First-principles data

Compound	Symmetry	System	Method	Average volume per atom [Å³/atom]	observed
Li4Ba2SrBi4	Immm	-	r²SCAN+rVV10	28.9	-
Ca3AsN	Pnma	-	r2SCAN meta-GGA	21.3	volume = 21.54 Å³/atom (diffraction)
CaAu2GeS2Se2	C2	-1.2% biaxial strain in the (100) plane	r²SCAN+D3(BJ)	24.3	-
RbMgMoCl6	P312	-	r²SCAN+U+rVV10	28.9	-
GaAs (gallium monoarsenide)	P42/mnm	+1.2% biaxial strain parallel to (001)	SCAN+rVV10	24.2	unstrained GaAs (F-43m): volume = 22.59 Å³/atom (diffraction)
YbNi2Ge2	I4/mmm	-1.5% strain applied along the [001] axis	DFT (PBEsol)	15.5	-
HfSn2TiS8	C2/m	+2.4% biaxial strain parallel to (001)	optPBE-vdW	24.1	-
Cr3Si (trichromium silicide)	Fm-3m	-1.6% strain applied along the [001] axis	DFT (PBEsol)	11.2	unstrained Cr3Si (Pm-3n): volume = 11.81 Å³/atom (diffraction)
Nb3Ir2NiZnAl2	Amm2	-	HSE06 hybrid DFT	15.0	-
ordered PbS0.2Se0.8	C2/m	+2% biaxial strain parallel to (001)	HSE06 hybrid DFT	29.5	-
RuRh3Ga4	P4/mmm	-	AM05	13.3	-
BaGe2P2	P42mc	-	r2SCAN meta-GGA	25.0	volume = 24.66 Å³/atom (diffraction)